Simulation summary

At the r2SCANh level, ordered SrSe0.75S0.25 (#221) (remark: doubtful: it includes the strain energy of another functional's geometry) shows a mixing enthalpy with respect to Fm-3m SrS and Fm-3m SrSe of 10.26 meV per atom.

According to GGA-PBEsol, T2-MgAl2C2 (P-3m1) (+2% uniaxial strain along [11-20]) has a polycrystalline longitudinal sound velocity of 9.299 km s⁻¹, a v_t (polycrystal) of 5.595 km s⁻¹ and a Debye temperature Θ_D from the average sound velocity of 816.1 K.

According to r²SCAN, Sr4NiAu (#26) has a lowest plasma energy ħω_p over all polarisations of 2.47 eV, an α_sol (flat surface) of 38 %, a localized surface plasmon resonance quality factor −ε_1/ε_2 at 633 nm of 0.81, a power reflection coefficient at 633 nm of 61 %, a visible light transmittance of a film 10 nm thick of 49 % and a reflectivity difference ΔR between polarisations at λ = 633 nm of 6 points.

At the r2SCAN+rVV10 level, magnesium thioaluminate (MgAl2S4) (#12) shows a mean atomic volume of 18 Å³ per atom. In the lab, MgAl2S4 (Pnma) shows a volume of 19.10 Å³/atom (diffraction).

According to r2SCAN+U, LiCo3O6 (#12) has a site magnetic moment (max.) of 1.04 μ_B, a magnetization of 0.00 T and an energy gain of the FM state over the most stable alternative spin configuration of -19 meV per magnetic atom.

At the r²SCAN level, delafossite CuAlO2 (R-3m) (temperature: 300) shows a κ_L along the highest-κ direction at room temperature (r2SCAN, BTE) of 69.71 W/mK, a lattice thermal conductivity along the least conductive direction at room temperature (BTE, r2SCAN) of 57.09 W/mK, a max-to-min anisotropy ratio of the phonon thermal conductivity at room temperature from r²SCAN BTE calculations of 1.22, a directionally averaged lattice thermal conductivity κ_l at room temperature for a monoisotopic composition (Peierls–Boltzmann equation, r2SCAN) of 62.17 W/mK, an average relative linewidth ⟨Γ/ω⟩ at room temperature from the r2SCAN phonon Boltzmann equation of 2.0 % and a fractional contribution of intermode tunnelling to κ_ph at room temperature from the phonon Boltzmann equation in r2SCAN of 0.0 %.

At the GGA-PBEsol level, CsCl-type PdIn (wavelength: 800, thickness: 10) shows a lowest plasma energy ħω_p over all polarisations of 7.79 eV, a power reflection coefficient at 800 nm of 85 %, a localized surface plasmon resonance quality factor −ε_1/ε_2 at 800 nm of 2.88, a L* value of 73, a red–green coordinate a* of -2 and a b* of 2.

At the effective-mass theory with HSE06 parameters and dopant level level, GaP:Mg (N_Mg = 3×10¹⁵ cm⁻³, ε = +0.6%) (remark: the next with an even envelope) shows an energy separation to the next level of 32.6 meV.

According to GGA-PBE, BeZnS2 (#115) (-3.6% uniaxial deformation along [001]) has a directional harmonic mean hole mass ⟨1/m_h*⟩⁻¹ of 0.446 m0, an energy difference ΔE with respect to the unstrained lattice of 5.865 meV per atom and a tension-positive uniaxial stress of -2.855 GPa.

At the r²SCAN level, ZnCo4Fe3O8 (#166) shows a ρ of 6.48 g/cc, a formation energy ΔE_cp relative to the most competing phases of 191 meV per atom, a cohesion energy of 4.75 eV/atom and an electronic DOS g(E_F) of 0.23 per eV per atom.

According to HSE06, K2PtAs2 (#63) has a calculated electronic band gap of 0.9 eV.

According to r²SCAN, TiCuGa (P-6m2) has a site magnetic moment (max.) of 0.40 μ_B, a magnetization of 0.00 T, a magnitude of the spin polarization at the Fermi level of 0.0 % and an energy gain of the FM state over the most stable alternative spin configuration of -9 meV per magnetic atom.

According to r²SCAN, Na2Ba2O (Fd-3m) has a ρ of 2.67 g/cc, a cohesion energy of 2.86 eV/atom and an electronic DOS g(E_F) of 0.416 per eV per atom.

According to r2SCAN+rVV10, with polar phonons by Feynman's polaron, 2H-CdI2 (P-3m1) has a phonon-renormalised electron mass (Fröhlich polaron) of 0.794 m0.

At the G0W0@r2SCAN level, rubidium stannate (Rb2SnO3) (#63) shows a calculated difference between the direct and fundamental G0W0 band gaps without excitonic effects of 0.00 eV.

At the PBEsol, quasi-harmonic to first order level, MgRhB4 (#65) shows an average linear thermal expansion coefficient at room temperature (PBEsol) of 7.4 ppm/K, a DFT-PBEsol average linear TEC in the range 300–1000 K of 9.4 ppm/K, a Grüneisen γ (PBEsol, 300 K) of 1.52 and a thermal pressure coefficient αK_T at room temperature (PBEsol) of 4.52 MPa/K.

According to HSE06, of the electrons alone, at long wavelengths, NaAgF4 (I4/mcm) has a birefringence Δn of 0.060 and an index of refraction of 1.548.

According to r²SCAN, YbOsB2 (#62) has a calculated electronic band gap of 0.0 eV.

According to r²SCAN, paraelectric barium aluminate has an electron effective mass of 0.47 m0.

At the r2SCAN+rVV10 level, FeGa2Se4 (P-42m) shows a ρ of 5.10 g/cc, a formation energy ΔE_cp relative to the most competing phases of 6 meV per atom and a cohesion energy of 3.71 eV/atom.

At the MACE-MPA-0 (machine-learned potential) level, half-Heusler HfPtGe ((110) in-plane biaxial strain of +2%) shows an energy difference ΔE with respect to the unstrained lattice of 11.28 meV per atom and a mean in-plane stress σ_∥ (positive = tensile) of 4.460 GPa.

According to HSE06, K3BP2 (#15) has a calculated minimum direct band gap of 2.62 eV.

According to PBE+D3, a N_O center (site 2 of 4) in MgCdS2O8 (#38) (12.5% N doping) has a calculated max. energy gap near E_F of 2.138 eV and a calculated E_gap (HOMO-LUMO) of 0.453 eV.

According to r2SCAN+rVV10, Cu4IBr3 (Amm2) has a net magnetization of 0.0 Bohr magnetons per atom.

According to r2SCAN+rVV10, Ca2H3Br (#166) has a ρ of 2.91 g/cc, a formation energy ΔE_cp relative to the most competing phases of 141 meV per atom and a cohesion energy of 3.14 eV/atom.

At the GGA-PBEsol level, antifluorite lithium selenide shows an elastic modulus C44 of 28.35 GPa, a VRH Poisson's ratio of 0.195, a polycrystalline longitudinal sound velocity of 4.921 km s⁻¹, a v_t (polycrystal) of 3.029 km s⁻¹ and a Debye temperature Θ_D from the average sound velocity of 383.0 K.

According to r2SCAN+U, lanthanum chromate(V) (LaCrO4) (#14) has a mean atomic volume of 14 Å³ per atom.

According to GGA-PBE, Pt (Fm-3m) has a mean atomic volume of 16 Å³ per atom. Experiment gives it a volume of 15.09 Å³/atom (diffraction).

According to r²SCAN, Sr2Ca4N3Cl3 (#164) has a net magnetization of 0.0 Bohr magnetons per atom.

At the GGA-PBEsol level, rock-salt barium selenide (#225) shows a shear modulus (VRH average) of 22.82 GPa, an E_VRH of 57.63 GPa, an elastic modulus C11 of 93.89 GPa, an elastic modulus C12 of 13.74 GPa and an elastic modulus C44 of 15.36 GPa.

At the r2SCAN+rVV10 level, PbSnF8 (I-4) shows a mean atomic volume of 12 Å³ per atom.

At the r2SCAN+rVV10 level, Na2PbI4 (C2/m) shows a ρ of 4.78 g/cc, a formation energy ΔE_cp relative to the most competing phases of 36 meV per atom and a cohesion energy of 2.72 eV/atom.